Q: What does DFT (r2SCAN) give for Cu₃Mn₂Ge (space group P6₃/mmc, #194)?
A: The energy above hull (E_hull) is 0.0 meV/atom, the atomization energy per atom is 3.79 eV/atom, the DOS at the Fermi level is 0.34 per eV per atom, the bare electronic specific heat coefficient γ is 4.86 mJ/(mol K²) and the D_calc is 7.71 g/cc.

Task: estimate the PBEsol+DMFT result for the (11-20) surface of Co5Cu2 (space group R-3m) (3.7 Å film).
Answer: Sommerfeld coefficient γ 300.65 mJ/(mol K²)

Task: estimate the DFT (r2SCAN) result for LaCa₆Sr₅ (space group Immm, #71).
Answer: energy above hull (E_hull) 43 meV/atom, atomization energy per atom 2.08 eV/atom, DOS at the Fermi level 0.85 per eV per atom, bare electronic specific heat coefficient γ 24.0 mJ/(mol K²) and D_calc 2.36 g/cc

Task: estimate the PBEsol+DMFT result for Pd₅ScSb (space group P4/mmm, #123).
Answer: Sommerfeld coefficient γ 3.913 mJ/(mol K²)

Task: estimate the PBEsol+DMFT result for Ga₂PtRuTi₂ (space group P6̄m2, #187).
Answer: Sommerfeld coefficient γ 9.888 mJ/(mol K²)

Task: estimate the DFT (r2SCAN) result for Sn₄ZnCu₃Ca₂ (space group P4̄m2, #115).
Answer: energy above hull (E_hull) 36 meV/atom, atomization energy per atom 3.36 eV/atom, DOS at the Fermi level 0.32 per eV per atom, bare electronic specific heat coefficient γ 7.6 mJ/(mol K²), D_calc 6.30 g/cc and energy of formation including the spin-orbit interaction -0.323 eV/atom

Task: estimate the PBEsol+DMFT result for Ni₇PtCoPd₃ (space group Pmm2, #25).
Answer: Sommerfeld coefficient γ 224.8 mJ/(mol K²)

Q: What does DFT (r2SCAN) give for Au2Al (space group Pnnm)?
A: The energy above hull (E_hull) is 9 meV/atom, the atomization energy per atom is 3.79 eV/atom, the DOS at the Fermi level is 0.24 per eV per atom, the bare electronic specific heat coefficient γ is 1.74 mJ/(mol K²), the D_calc is 14.19 g/cc and the energy of formation including the spin-orbit interaction is -0.335 eV/atom.
As measured, Au2Al (γ) has a formation enthalpy of -104.7 kJ/mol.

Q: What does DFT (r2SCAN) give for Zn₂SrSi₂ (space group P4/nmm, #129)?
A: The energy above hull (E_hull) is 41 meV/atom, the atomization energy per atom is 3.13 eV/atom, the DOS at the Fermi level is 0.20 per eV per atom, the bare electronic specific heat coefficient γ is 2.30 mJ/(mol K²) and the D_calc is 4.79 g/cc.

Q: What does DFT (r2SCAN) give for V6Mn5Ga (space group Immm)?
A: The energy above hull (E_hull) is 47 meV/atom, the atomization energy per atom is 4.12 eV/atom, the DOS at the Fermi level is 0.73 per eV per atom, the bare electronic specific heat coefficient γ is 20.5 mJ/(mol K²) and the D_calc is 6.63 g/cc.

Task: estimate the DFT (r2SCAN) result for Al₂Ga₂Sr₃ (space group C2/m, #12).
Answer: energy above hull (E_hull) 63 meV/atom, atomization energy per atom 2.97 eV/atom, DOS at the Fermi level 0.47 per eV per atom, bare electronic specific heat coefficient γ 7.70 mJ/(mol K²) and D_calc 3.62 g/cc

Q: What does DFT (r2SCAN) give for In₅Zn₂Y₄ (space group P2/m, #10)?
A: The energy above hull (E_hull) is 89 meV/atom, the atomization energy per atom is 3.37 eV/atom, the DOS at the Fermi level is 0.62 per eV per atom, the bare electronic specific heat coefficient γ is 16.1 mJ/(mol K²) and the D_calc is 6.53 g/cc.

Task: estimate the DFT (r2SCAN) result for Sc2NiSn6 (space group Cmmm).
Answer: energy above hull (E_hull) 9 meV/atom, atomization energy per atom 3.95 eV/atom, DOS at the Fermi level 0.31 per eV per atom, bare electronic specific heat coefficient γ 6.66 mJ/(mol K²), D_calc 7.09 g/cc and energy of formation including the spin-orbit interaction -0.363 eV/atom

Task: estimate the r²SCAN, quasi-harmonic to first order, at constant pressure, with the electrons' part, if any result for InSi18As6 (space group P-31m).
Answer: CP (r²SCAN, T = 300 K) 530 J/(mol K)

Task: estimate the DFT (r2SCAN) result for ScIr2Ga4 (space group R-3m).
Answer: energy above hull (E_hull) 5 meV/atom, atomization energy per atom 4.91 eV/atom, DOS at the Fermi level 0.42 per eV per atom, bare electronic specific heat coefficient γ 7.00 mJ/(mol K²), D_calc 10.49 g/cc and energy of formation including the spin-orbit interaction -0.674 eV/atom

Q: What does DFT-PBEsol give for AlInBAs₃ (space group Cm, #8)?
A: The lowest optical-branch frequency at the BZ center (negative for an imaginary mode) is 61.21 cm^-1, the orientation-averaged linear thermal expansion coefficient αL(300 K) is 4.886 ppm/K, the Grüneisen coefficient at a temperature of 300 K is 0.666, the Cp at room temperature is 130.02 J/(mol K) and the standard entropy at 298.15 K is 170.76 J/(mol K).

Task: estimate the DFT (r2SCAN) result for Zn₂RhY₂ (space group C2/c, #15).
Answer: energy above hull (E_hull) 80 meV/atom, atomization energy per atom 3.87 eV/atom, DOS at the Fermi level 0.76 per eV per atom, bare electronic specific heat coefficient γ 9.00 mJ/(mol K²) and D_calc 6.67 g/cc

Q: What does DFT (r2SCAN) give for Cd₃Co₂La₄ (space group P2/m, #10)?
A: The energy above hull (E_hull) is 39 meV/atom, the atomization energy per atom is 3.38 eV/atom, the DOS at the Fermi level is 0.74 per eV per atom, the bare electronic specific heat coefficient γ is 15.57 mJ/(mol K²) and the D_calc is 7.12 g/cc.

Task: estimate the r²SCAN+U result for quadruple perovskite Fe₄Cu₃TbO₁₂.
Answer: vibrational entropy at 50 K 18 J/(mol K), vibrational entropy at 100 K 78 J/(mol K), vibrational entropy at 200 K 226 J/(mol K), vibrational entropy at 298 K 362 J/(mol K), vibrational entropy at 600 K 662 J/(mol K) and vibrational entropy at 1000 K 904 J/(mol K)

Q: What does PBEsol+DMFT at 600 K with a fixed double counting, paramagnetic give for Fe₂LaGe₂ (space group I4/mmm, #139) (double counting: fixed, bands: pbesol, kelvin: 600)?
A: The DMFT gap in the paramagnetic phase is 0.0 eV, the mass renormalisation factor within DMFT is 3.40, the Sommerfeld coefficient γ per formula unit from DMFT is 46.0 mJ/(mol K²), the largest long-lived local moment of the paramagnet along a single axis from dynamical mean-field theory is 1.67 Bohr magnetons and the max. local √⟨m_z²⟩ (DMFT) is 2.30 Bohr magnetons.
In the lab, Fe2LaGe2 (I4/mmm) shows a band gap of 0 eV (a metal, no gap) and a Sommerfeld coefficient of 36 mJ/(mol K²) (from the heat capacity).

Q: What does DFT (r2SCAN) give for Ti4ZnGaN2 (space group P-6m2)?
A: The energy above hull (E_hull) is 17 meV/atom, the atomization energy per atom is 5.31 eV/atom, the DOS at the Fermi level is 0.42 per eV per atom, the bare electronic specific heat coefficient γ is 7.92 mJ/(mol K²) and the D_calc is 5.69 g/cc.

Task: estimate the DFT (r2SCAN) result for Zn₉Pt₄Y₁₁ (space group Cmmm, #65).
Answer: energy above hull (E_hull) 48 meV/atom, atomization energy per atom 4.08 eV/atom, DOS at the Fermi level 0.67 per eV per atom, bare electronic specific heat coefficient γ 37.9 mJ/(mol K²), D_calc 7.38 g/cc and energy of formation including the spin-orbit interaction -0.679 eV/atom

Q: What does DFT (r2SCAN) give for alpha-GaPO₄?
A: The vibrational entropy at 50 K is 8.4 J/(mol K), the vibrational entropy at 100 K is 28.2 J/(mol K), the vibrational entropy at 200 K is 67.8 J/(mol K), the vibrational entropy at 298 K is 101.4 J/(mol K), the vibrational entropy at 600 K is 180.0 J/(mol K) and the vibrational entropy at 1000 K is 249.0 J/(mol K).
As measured, it has a standard entropy of 104 J/(mol K) (trigonal).

Task: estimate the DFT (r2SCAN) result for huntite-type YAl₃B₄O₁₂.
Answer: V(300 K) 9.09 Å³/atom, density ρ at room temperature 3.70 g/cc, static-lattice bulk modulus 196 GPa, bulk modulus at 0 K 190 GPa, bulk modulus at room temperature 189 GPa and isobaric heat capacity at room temperature 294 J/(mol K)
As measured, YAl3B4O12 (R32) has a volume of 9.02 Å³/atom (diffraction), a density of 3.7 g/cm³ and a heat capacity of 274 J/(mol K) (single crystal, 298 K).

Q: What does DFT (r2SCAN) give for UGeS (space group P4/nmm, #129)?
A: The energy above hull (E_hull) is 0.0 meV/atom, the atomization energy per atom is 5.33 eV/atom, the DOS at the Fermi level is 0.91 per eV per atom, the bare electronic specific heat coefficient γ is 6.42 mJ/(mol K²), the D_calc is 8.97 g/cc and the energy of formation including the spin-orbit interaction is -1.227 eV/atom.
As measured, it has a density of 9.43 g/cm³ (tetragonal, X-ray density).

Task: estimate the DFT (r2SCAN) result for SrBa₂Si₆ (space group R3̄, #148).
Answer: orientation-averaged linear thermal expansion coefficient αL(300 K) 10.28 ppm/K, Grüneisen coefficient at a temperature of 300 K 1.109, Cp at room temperature 207.18 J/(mol K) and standard entropy at 298.15 K 273.06 J/(mol K)

Task: estimate the r²SCAN+rVV10 result for ordered Ta₄.₅Nb₀.₅Se₀.₅S₁.₅ (space group P4mm, #99).
Answer: energy above hull (E_hull) 29 meV/atom, atomization energy per atom 7.29 eV/atom, DOS at the Fermi level 0.48 per eV per atom, bare electronic specific heat coefficient γ 7.91 mJ/(mol K²), D_calc 12.92 g/cc and energy of formation including the spin-orbit interaction -0.593 eV/atom

Task: estimate the DFT (r2SCAN) result for Al₇Mn₅Sc (space group Imm2, #44).
Answer: energy above hull (E_hull) 74 meV/atom, atomization energy per atom 3.78 eV/atom, DOS at the Fermi level 0.52 per eV per atom, bare electronic specific heat coefficient γ 16.0 mJ/(mol K²) and D_calc 4.30 g/cc

Q: What does PBEsol+DMFT give for Al₄PtNiCo₁₀ (space group Imm2, #44) (-4.5% uniaxial strain along [100])?
A: The Sommerfeld coefficient γ is 142.90 mJ/(mol K²).

Q: What does DFT (r2SCAN) give for TaTi₂Si₂ (space group P4/mbm, #127)?
A: The energy above hull (E_hull) is 0.0 meV/atom, the atomization energy per atom is 6.12 eV/atom, the DOS at the Fermi level is 0.41 per eV per atom, the bare electronic specific heat coefficient γ is 4.85 mJ/(mol K²), the D_calc is 7.27 g/cc and the energy of formation including the spin-orbit interaction is -0.790 eV/atom.

Task: estimate the DFT (r2SCAN) result for Ru₂Nb₂Y (space group I4/mmm, #139).
Answer: energy above hull (E_hull) 56 meV/atom, atomization energy per atom 6.19 eV/atom, DOS at the Fermi level 0.61 per eV per atom, bare electronic specific heat coefficient γ 7.20 mJ/(mol K²) and D_calc 7.91 g/cc

Task: estimate the DFT (r2SCAN) result for Sc2Ni2Al (space group C2/c).
Answer: energy above hull (E_hull) 9 meV/atom, atomization energy per atom 4.77 eV/atom, DOS at the Fermi level 0.67 per eV per atom, bare electronic specific heat coefficient γ 7.85 mJ/(mol K²) and D_calc 4.85 g/cc